Computed values

With r²SCAN, we obtain for trigonal Cs2Na4WO6 [No. 164] (temperature: 300) a r2SCAN-BTE phonon thermal conductivity at 300 K, maximised over all directions of 2.26 W/(m K), a directionally averaged lattice thermal conductivity κl at 300 K for a monoisotopic composition (Peierls–Boltzmann equation, r2SCAN) of 2.10 W/(m K), an average frequency-normalised phonon broadening at 300 K at the r2SCAN level of 3.6 %, a relative coherence contribution to the lattice thermal conductivity at 300 K (r2SCAN) of 17 %, a 4-phonon to total scattering rate ratio for heat-carrying modes (phonon BTE, r2SCAN, 300 K) of 11 % and a r2SCAN BTE mean free path Λ50 at 50% thermal conductivity accumulation at 300 K of 5.0 nm. Calculations on rhombohedral Pb2SSe [No. 166] (+4.5% uniaxial deformation along [0001]) with PBE yield a strain energy per atom of 8.940 meV/atom and a uniaxial stress (tension positive) of 2.362 GPa. With PBEsol, we obtain for tetragonal Ti2VCN2 [No. 139] a volumetric mass density of 5.654 g/cc, an average distance from each atom to its closest neighbor of 2.069 Å, a cell parameter a of 2.943 Å, a c of 12.66 Å and an average of the 6 shortest interatomic distances from the V site of 2.091 Å. Calculations on PtTe [R-3m] with r2SCAN+rVV10 yield a volumetric mass density of 11.26 g/cc, a signed distance to the hull of all other phases (positive above) of 154 meV/atom, a cohesive energy of 4.53 eV/atom and a density of states at the Fermi energy of 0.49 per eV per atom. Calculations on CsHf2N3 [P-3m1] with r²SCAN yield a formation energy per atom of -1.47 eV/atom. Experiment gives MgSc2S4 (Fd-3m) a band gap of 3.0 eV (powder, 300 K, optical). Calculations on MgSc2S4 [Fd-3m] with HSE06 yield a calculated Eg^dir of 2.63 eV. With PBEsol, we obtain for monoclinic Hg2Zn2Se3Te [No. 6] a formation energy per atom of -0.37 eV/atom. Calculations on monoclinic K3AgAu2Sb2 [No. 12] with r²SCAN yield an average volume per atom of 30.7 Å3/atom. In the lab, the (001) surface of Cu (Fm-3m) shows a work function of 4.59 eV (fcc, single crystal, (001) face). With r2SCAN+rVV10, we obtain for a (001)-oriented Cu surface (d_slab = 10.7 Å) a work function of 4.65 eV. With MACE-MPA-0+D3(BJ) (machine-learned potential), we obtain for rhombohedral GaBAs2 [No. 160] ((0001) in-plane biaxial strain of -2.25%, no out-of-plane cell relaxation) a strain energy per atom of 9.728 meV/atom and a mean biaxial stress (tension positive) of -3.966 GPa. Calculations on rhombohedral PaZrAs2 [No. 166] with r²SCAN yield a magnetic moment of 0.00 μB per atom. With PBEsol, we obtain for HfZrCN [P4/mmm] a lowest ω_opt(Γ) (< 0 if imaginary) of 186.7 cm^-1, a phonon contribution to the basal-plane electrical resistivity at 300 K of 13.11 uOhm cm, a phonon resistivity ρph parallel to c at T = 300 K of 11.36 uOhm cm, an electron-phonon coupling strength λ of 0.438 and an electron mean free path λ (300 K) of 9.617 nm. With GFN1-xTB (tight binding), we obtain for orthorhombic Ge7Si [No. 38] (remark: doubtful: so small a gap may close between the k-points) a calculated band gap of 0.07 eV. With PET-OMAD-S (machine-learned potential), we obtain for rocksalt SnSb a polycrystalline shear modulus in the Voigt-Reuss-Hill approximation of 27.15 GPa, a Hill Young's modulus EH of 69.89 GPa, an elastic tensor component C11 of 126.8 GPa, an elastic tensor component C12 of 18.68 GPa, an elastic tensor component C44 of 16.45 GPa and a highest zone-center phonon frequency of the computed cell of 122.4 cm^-1. With HSE06, we obtain for monoclinic Y2CrO6 [No. 15] a calculated Eg^dir of 3.14 eV. Calculations on monoclinic Pd3Se2S4 [No. 15] with HSE06 yield a calculated band gap of 1.76 eV. With r2SCAN+rVV10, we obtain for monoclinic Cs2GeSe3 [No. 12] a Brillouin figure (n⁷p²/ρv)_max of 1194 10⁻⁹ m² s/kg, a pressure dependence of the mean index of refraction d⟨n⟩/dP of 62.07 10⁻³ per GPa, a maximum stress-optic constant C of 46.2 per TPa and a maximum acousto-optic figure of merit M2 for longitudinal waves of 138.61 10⁻¹⁵ s³/kg. Calculations on rhombohedral LiBeSb [No. 160] with a calculation of masses (PBEsol's bands fitted to HSE06's, with spin-orbit coupling) yield an electron complexity factor (HSE06) of 13.7, a m*_DOS,e (HSE06) of 2.20 m_e, a HSE06 conduction-band effective mass in the light-mass direction of 0.29 m_e, a largest principal electron effective mass (HSE06) of 1.29 m_e, a HSE06 minimum direct CB1–CB2 splitting near the CBM of 0.27 eV and an assured electron complexity factor (HSE06) of 13.7. Calculations on monoclinic Mg2FeB6 [No. 12] with r²SCAN yield a calculated band gap of 0.00 eV. Calculations on BaNiS2 [I212121] with r²SCAN yield a maximum altermagnetic spin splitting of 0.27 eV, an average altermagnetic spin splitting of 0.052 eV and an E(lowest non-altermagnetic order) − E(lowest altermagnetic order) of 20.0 meV per magnetic atom. As measured, KF (Fm-3m) has a band gap of 11.0 eV. Calculations on rocksalt KF with GW (G₀W₀@LDA) yield a calculated band gap of 10.21 eV. With HSE06, we obtain for tetragonal Ac2O2(NO3)I [No. 100] a calculated Eg^dir of 3.66 eV. With r²SCAN, we obtain for tetragonal Eu2FeN2H2 [No. 139] a maximum local magnetic moment of 6.41 Bohr magnetons, a saturation magnetization of 2.27 T, a magnitude of the spin polarisation P at the Fermi energy of 89 % and a min(E_non-FM) − EFM of 14 meV per magnetic atom. Calculations on rhombohedral LiCa3N [No. 160] with PBEsol yield a formation energy per atom of -0.46 eV/atom. Calculations on cubic Li [No. 229] (+0.8% (001) biaxial strain) with PBEsol yield a ρλ perpendicular to the c-axis of 9.394 10⁻¹⁶ Ω m², a c-axis resistivity–mean free path product of 9.366 10⁻¹⁶ Ω m², a strain energy per atom of -0.050 meV/atom and a mean biaxial stress (tension positive) of -0.069 GPa. Calculations on Ba4Ca5P6 [P31m] with r2SCAN+rVV10 yield a calculated band gap of 1.63 eV. Calculations on InSe: monolayer InSe with 2 O added and 1 Se removed, structure c21247 with PBEsol yield an E − E_start of 0.18 eV. With r²SCAN, we obtain for rhombohedral NaLiTa2N4 [No. 166] a high-frequency relative permittivity of 8.10, a lowest zone-center optical phonon frequency of 22 cm^-1, a maximum zone-center phonon frequency with LO-TO splitting of 691 cm^-1 and a lowest polar phonon frequency of 38 cm^-1. Calculations on a sheet of triclinic MoTe4Br [No. 2] (2-layer) with PBE+D3(BJ) yield a cleaving energy of 0.43 J/m². With phonons alone in r2SCAN, at 300 K, we obtain for tetragonal Ba2Cd [No. 139] an electron mean free path λ at 300 K (r2SCAN) of 5.6 nm. With PBE, we obtain for AgAl [P213] a D(E) averaged from about 0.2 eV below to about 0.2 eV above EF of 0.243 states/eV per atom. With PBEsol, we obtain for HfNbSi2 [R-3m] a resistivity ρ at 300 K of 50.4 uOhm cm.